[r2SCAN+U] rhombohedral Mn1 O3 Zn1 in R-3, #148, absolute temperature 300 K: lattice thermal conductivity (a) = 12 W/(m K), lattice thermal conductivity (b) = 12 W/(m K), lattice thermal conductivity (c) = 7.9 W/(m K)
[r2SCAN meta-GGA] rhombohedral Ba3 O9 Sc4 in R-3, #148, absolute temperature 300 K: lattice thermal conductivity (a) = 2.6 W/(m K), lattice thermal conductivity (b) = 2.6 W/(m K), lattice thermal conductivity (c) = 2.5 W/(m K)
[r2SCAN meta-GGA] cubic Cr4 Cu1 Mn1 S8 in F-43m, #216, absolute temperature 300 K (remark: metallic, and in good metals electrons carry most of the heat; the lattice part leaves out scattering by electrons, so may be too high): lattice thermal conductivity = 14 W/(m K), isotopically pure lattice thermal conductivity = 14 W/(m K), lattice thermal conductivity in 100 nm grains = 6.1 W/(m K), lattice thermal diffusivity = 6.6 mm²/s, isochoric heat capacity = 2.07 MJ/(m³ K), heat capacity weighted anharmonic linewidth percent of frequency = 0.78
[r2SCAN meta-GGA] orthorhombic In1 S1 in Pnnm, #58, absolute temperature 600 K: lattice thermal conductivity (a) = 1.6 W/(m K), lattice thermal conductivity (b) = 3.1 W/(m K), lattice thermal conductivity (c) = 4.3 W/(m K)
[r2SCAN meta-GGA] hexagonal Hf2 S1 in P63/mmc, #194, absolute temperature 600 K (remark: metallic, and in good metals electrons carry most of the heat; by r2SCAN, their part is 17 W/(m K) at 300 K; the lattice part leaves out scattering by electrons, so may be too high): lattice thermal conductivity = 18 W/(m K), isotopically pure lattice thermal conductivity = 19 W/(m K), lattice thermal conductivity in 100 nm grains = 12 W/(m K), lattice thermal diffusivity = 8.6 mm²/s, isochoric heat capacity = 2.10 MJ/(m³ K), heat capacity weighted anharmonic linewidth percent of frequency = 0.54
[r2SCAN meta-GGA] layered α-LiAlO2, absolute temperature 600 K: lattice thermal conductivity = 11 W/(m K), isotopically pure lattice thermal conductivity = 11 W/(m K), lattice thermal conductivity in 100 nm grains = 9.4 W/(m K), lattice thermal diffusivity = 2.3 mm²/s, isochoric heat capacity = 4.65 MJ/(m³ K), heat capacity weighted anharmonic linewidth percent of frequency = 3.9
[r2SCAN+U] monoclinic Ca3 Mo2 O7 in Cc, #9, absolute temperature 300 K: lattice thermal conductivity (a) = 4.3 W/(m K), lattice thermal conductivity (b) = 5.0 W/(m K), lattice thermal conductivity (c) = 5.6 W/(m K)
[r2SCAN+rVV10] monoclinic Pb1 Se1 in Cm, #8, absolute temperature 300 K: lattice thermal conductivity (a) = 0.65 W/(m K), lattice thermal conductivity (b) = 0.92 W/(m K), lattice thermal conductivity (c) = 0.76 W/(m K) [measured: Pb1 Se1 (Fm-3m): thermal conductivity 2 W/(m K) (300 K); Pb1 Se1 (cubic, Fm-3m): thermal conductivity 1.7 W/(m K) (single crystal, 300 K)]
[r2SCAN+U] rhombohedral Fe1 O6 Sc1 Sr3 in R-3c, #167, absolute temperature 600 K: lattice thermal conductivity (a) = 2.3 W/(m K), lattice thermal conductivity (b) = 2.3 W/(m K), lattice thermal conductivity (c) = 5.1 W/(m K)
[r2SCAN meta-GGA] monoclinic Al1 Cr1 Ga2 S6 in C2/c, #15, absolute temperature 300 K: lattice thermal conductivity (a) = 5.3 W/(m K), lattice thermal conductivity (b) = 5.7 W/(m K), lattice thermal conductivity (c) = 8.0 W/(m K)
[r2SCAN meta-GGA] rhombohedral Cs2 F6 Ga1 Na1 in R-3m, #166, absolute temperature 300 K: lattice thermal conductivity (a) = 1.2 W/(m K), lattice thermal conductivity (b) = 1.2 W/(m K), lattice thermal conductivity (c) = 1.1 W/(m K)
[r2SCAN meta-GGA] tetragonal Ge1 Si1 Sn2 in I-42d, #122, absolute temperature 300 K: lattice thermal conductivity = 58 W/(m K), isotopically pure lattice thermal conductivity = 66 W/(m K), lattice thermal conductivity in 100 nm grains = 8.8 W/(m K), lattice thermal diffusivity = 42 mm²/s, isochoric heat capacity = 1.37 MJ/(m³ K), heat capacity weighted anharmonic linewidth percent of frequency = 0.39
[r2SCAN meta-GGA] Mn2GaCr3Se8 in R-3m, at 600 K: lattice thermal conductivity = 3.3 W/(m K), isotopically pure lattice thermal conductivity = 3.3 W/(m K), lattice thermal conductivity in 100 nm grains = 2.1 W/(m K), lattice thermal diffusivity = 1.8 mm²/s, isochoric heat capacity = 1.87 MJ/(m³ K), heat capacity weighted anharmonic linewidth percent of frequency = 2.1
[r2SCAN+rVV10] monoclinic P2 Se1 in P21/m, #11, absolute temperature 300 K: lattice thermal conductivity (a) = 4.8 W/(m K), lattice thermal conductivity (b) = 22 W/(m K), lattice thermal conductivity (c) = 1.8 W/(m K)
[r2SCAN meta-GGA] orthorhombic Al1 Mo1 O7 V1 in Pnma, #62, absolute temperature 300 K: lattice thermal conductivity = 2.9 W/(m K), isotopically pure lattice thermal conductivity = 2.9 W/(m K), lattice thermal conductivity in 100 nm grains = 2.6 W/(m K), lattice thermal diffusivity = 1.4 mm²/s, isochoric heat capacity = 2.07 MJ/(m³ K), heat capacity weighted anharmonic linewidth percent of frequency = 3.0
[r2SCAN meta-GGA] orthorhombic F6 Mg2 Zn1 in Pnnm, #58, absolute temperature 600 K: lattice thermal conductivity (a) = 2.5 W/(m K), lattice thermal conductivity (b) = 4.2 W/(m K), lattice thermal conductivity (c) = 3.8 W/(m K)
[r2SCAN meta-GGA] hexagonal Ca1 O1 in P63/mmc, #194, absolute temperature 300 K: lattice thermal conductivity (a) = 32 W/(m K), lattice thermal conductivity (b) = 32 W/(m K), lattice thermal conductivity (c) = 64 W/(m K) [measured: Ca1 O1 (Fm-3m): thermal conductivity 13.9 W/(m K) (ceramic, pore-free), thermal conductivity 14 W/(m K) (ceramic, pore-free)]
[r2SCAN+U] trigonal F6 Ga1 In1 V1 in P312, #149, absolute temperature 300 K: lattice thermal conductivity (a) = 1.3 W/(m K), lattice thermal conductivity (b) = 1.3 W/(m K), lattice thermal conductivity (c) = 0.48 W/(m K)
[r2SCAN+U] rhombohedral B2 Ce1 Cr1 O6 in R-3, #148, absolute temperature 600 K: lattice thermal conductivity = 3.5 W/(m K), isotopically pure lattice thermal conductivity = 3.5 W/(m K), lattice thermal conductivity in 100 nm grains = 2.8 W/(m K), lattice thermal diffusivity = 1.1 mm²/s, isochoric heat capacity = 3.22 MJ/(m³ K), heat capacity weighted anharmonic linewidth percent of frequency = 3.5
[r2SCAN meta-GGA] L10 MnPd in P4/mmm, at 600 K (remark: metallic, and in good metals electrons carry most of the heat; by PBEsol, their part is 61 W/(m K) at 300 K; the lattice part leaves out scattering by electrons, so may be too high): lattice thermal conductivity (a) = 6.2 W/(m K), lattice thermal conductivity (b) = 6.2 W/(m K), lattice thermal conductivity (c) = 5.5 W/(m K)
[r2SCAN+rVV10] tetragonal Ba2 Hf1 S2 Te2 in I4/mmm, #139, absolute temperature 300 K: lattice thermal conductivity = 3.0 W/(m K), isotopically pure lattice thermal conductivity = 3.0 W/(m K), lattice thermal conductivity in 100 nm grains = 2.2 W/(m K), lattice thermal diffusivity = 2.3 mm²/s, isochoric heat capacity = 1.28 MJ/(m³ K), heat capacity weighted anharmonic linewidth percent of frequency = 2.4
[r2SCAN meta-GGA] triclinic Al2 S3 Se1 Zn1 in P1, #1, absolute temperature 600 K: lattice thermal conductivity = 5.4 W/(m K), isotopically pure lattice thermal conductivity = 5.5 W/(m K), lattice thermal conductivity in 100 nm grains = 3.0 W/(m K), lattice thermal diffusivity = 2.9 mm²/s, isochoric heat capacity = 1.84 MJ/(m³ K), heat capacity weighted anharmonic linewidth percent of frequency = 2.1
[r2SCAN meta-GGA] CuCrHfS4 in Imma, at 300 K: lattice thermal conductivity (a) = 7.5 W/(m K), lattice thermal conductivity (b) = 7.6 W/(m K), lattice thermal conductivity (c) = 5.8 W/(m K)
[r2SCAN meta-GGA] orthorhombic Hf1 La2 O5 in Cmcm, #63, absolute temperature 300 K: lattice thermal conductivity (a) = 6.2 W/(m K), lattice thermal conductivity (b) = 3.9 W/(m K), lattice thermal conductivity (c) = 6.6 W/(m K)